Computed values

Ta-Nb-Au compound TaNb₂Au₆ (space group R-3m) / PBEsol+DMFT / Sommerfeld constant 6.822 mJ/(mol K²)
MoP (space group P-6m2), +3% biaxial strain in the (11-20) plane, other dimensions held / PBEsol+DMFT / Sommerfeld constant 2.208 mJ/(mol K²); vs lab value: MoP (P-6m2): Sommerfeld coefficient = 2.38 mJ/(mol K²) (from the heat capacity, on a single crystal)
TaNi2 (space group Fd-3m) / PBEsol+DMFT / Sommerfeld constant 11.934 mJ/(mol K²)
B20 chromium monosilicide (CrSi) / PBEsol+DMFT / Sommerfeld constant 9.148 mJ/(mol K²)